Calculated properties

| Formula | Space group | System | Functional | Remark | Result | measured |
|---|---|---|---|---|---|---|
| PdPt₄S₈ | R3̄m | - | r²SCAN | - | Pd phonon band center 87 cm^-1; Pt phonon band center 144 cm^-1; S phonon band center 277 cm^-1 | - |
| Na₂ZnOF₂ | Cmc2₁ | - | GW (G₀W₀@HSE06) | - | calculated energy band gap 6.42 eV | - |
| ZrGeTe₄ | Cmc2₁ | - | r2SCAN + SOC | The undoped crystal's own electrons and holes change the coefficient by 10 μV/K or more up to 10¹⁹ per cm³ at 600 K and up to 10¹⁹ at 900 K, and the second set's often at heavier doping and lower temperature too. Those values, of which some even have their sign reversed, hang on the gap, and on giving electrons and holes the same relaxation time. r2SCAN usually makes a gap too narrow. HSE06 gives these bands a gap of 0.62 eV | intrinsic c-axis thermopower at 300 K 174 μV/K; intrinsic c-axis thermopower at 600 K 64 μV/K | - |
| (1 0 0)-oriented LuMn₄Si₂ surface | P4₂/mnm | - | r²SCAN | - | γ_surf 1.86 J m-2 | - |
| RuIr | Pmmn | - | r²SCAN | - | real part of the dielectric constant at a wavelength of 633 nm 1.6; optical dielectric constant (imaginary part, 633 nm) 40 | - |
| Sc3InBi2O4 | Amm2 | - | LDA | - | atomic volume 17.0 Å³ per atom | - |
| V₂Co₂GaSb | I4̄2d | - | r²SCAN | - | highest phonon frequency ω_max 351 cm^-1; highest Γ-point LO phonon wavenumber 351 cm^-1; average phonon wavenumber 220 cm^-1; ΘD from the first moment of the phonon DOS 422 K; largest gap in the phonon spectrum 0 cm^-1; ZPE 41.0 meV atom⁻¹ | - |
| CaMnBi₂ | P4/nmm | - | r2SCAN+rVV10 | - | atomic volume 27.6 Å³ per atom | volume 28.05 Å³/atom (diffraction) |
| Tl₂BiF₅ | Immm | - | r2SCAN shifted to the HSE06 gap + SOC | - | direct absorption onset at α = 1 μm⁻¹ 3.93 eV; calculated absorption onset relative to the band gap 0.00 eV; direct absorption onset at α = 10 μm⁻¹ 4.02 eV; direct-transition absorption coefficient α(589 nm) 0.00 per μm; η_max of an ideal 0.5 μm thick solar cell (direct transitions only) 0.1 % | - |
| Na₂SrVO(PO₄)₂ | Pnma | - | r2SCAN+U | - | Sr quadrupolar coupling constant CQ (absolute value) 50.6 MHz; highest ν_NQR(Sr) 8.28 MHz; principal EFG component Vzz at the V site -3.00 ×10²¹ V/m²; electric field gradient asymmetry η at the vanadium nucleus 0.06; V quadrupolar coupling constant CQ (absolute value) 3.77 MHz; highest ν_NQR(V) 0.808 MHz | - |
| amorphous AlN | - | Yb on Al's site | HSE | this method failed its lab check in oxides; a learned potential made the glass | site-to-site spread (1σ) of the (0/-1) transition level above the valence band maximum 0.23 eV | - |
| Ga₂AlNP₂ | I4̄m2 | -3% axial strain in the [001] direction | revPBE0 | - | calculated direct gap Eg,dir 2.503 eV | - |
| KCuRhBr6 | C2 | - | r2SCAN+U+rVV10 | - | average volume of potassium atoms by Bader partitioning 22.2 Å3; average volume of copper atoms by Bader partitioning 11.6 Å3; average volume of rhodium atoms by Bader partitioning 14.5 Å3; average volume of bromine atoms by Bader partitioning 35.0 Å3 | - |
| Rb₂YScS₄ | P3̄m1 | - | r²SCAN | - | frequency of the lowest Γ-point optical mode (negative values denote imaginary frequencies) 51.74 cm^-1; lattice thermal conductivity at 300 K, averaged over x, y and z 3.817 W m⁻¹ K⁻¹; κL perpendicular to c at 300 K 4.494 W m⁻¹ K⁻¹; lattice contribution to the c-axis thermal conductivity at 300 K 2.464 W m⁻¹ K⁻¹; isotropic average of the lattice thermal conductivity tensor at 300 K in the absence of isotopic disorder 3.845 W m⁻¹ K⁻¹ | - |
| Ca₂BiGaO₆ | P2₁/c | free carriers (electrons) | r2SCAN + SOC | - | Seebeck coefficient at 300 K and a carrier concentration of 1e+18 cm⁻³ -431 μV/K; Seebeck coefficient at 300 K and a carrier concentration of 1e+19 cm⁻³ -238 μV/K; Seebeck coefficient at 300 K and a carrier concentration of 1e+20 cm⁻³ -84 μV/K; Seebeck coefficient at 300 K and a carrier concentration of 1e+21 cm⁻³ -24 μV/K | - |
| N₂TeS₂ | C2/m | - | r2SCAN+rVV10 shifted to the HSE06 gap | - | refractive index at 589 nm normal to the ab plane 2.90; refractive index along the b axis at 589 nm 4.20; refractive index n along [100] at λ = 589 nm 4.20 | - |
| Ra₂YCr₃O₈ | P4/mmm | - | r2SCAN+U | - | ratio of absorption cross-section to particle volume for a small sphere suspended in water at wavelengths of 400 to 700 nm 5.9 μm²/μm³; ratio of absorption cross-section to particle volume for a small sphere suspended in water at wavelengths of 700 to 1350 nm 2.0 μm²/μm³ | - |
| Y2Si2O7 | P21/m | Cl on O's site, site 4f at 0.33 0.08 0.59 | DD-RSH-CAM | further charges may be stable | (+/-) defect level above the top of the valence band 6.93 eV; (+/-) defect level below the bottom of the conduction band 2.13 eV | - |
| NbWSSe₃ | P3m1 | under biaxial strain of +0.8% in the (0001) plane | rVV10 | without LO-TO splitting | highest Γ-point phonon frequency 356 cm^-1 | - |
| Cs₂CaMn₂Te₄ | C2/m | ε_biax = +2.4% in the (010) plane, all other strains zero | GGA-PBEsol | - | maximum local spin moment 3.972 μ_B; strain energy 5.737 meV atom⁻¹; ⟨σ∥⟩ (tension positive) 1.083 GPa | - |
| Tb₂ErN₃ | P3̄m1 | - | HSE | 4f levels left out | calculated energy band gap 0.83 eV | - |
| nickel thiophosphate (NiPS₃) | C2/m | - | PBE0 | - | calculated energy band gap 3.79 eV | optical gap 1.8 eV (roughly, the onset of absorption above weak d–d peaks, between 10 and 400 K, by spectroscopic ellipsometry, on a single crystal) |
| GaAlS₃ | Cc | - | HSE | - | calculated energy band gap 3.36 eV | - |
| ScSbIn₂O₆ | R3 | superlattice, 1/1 stacking | mBJ | - | calculated energy band gap 3.18 eV | - |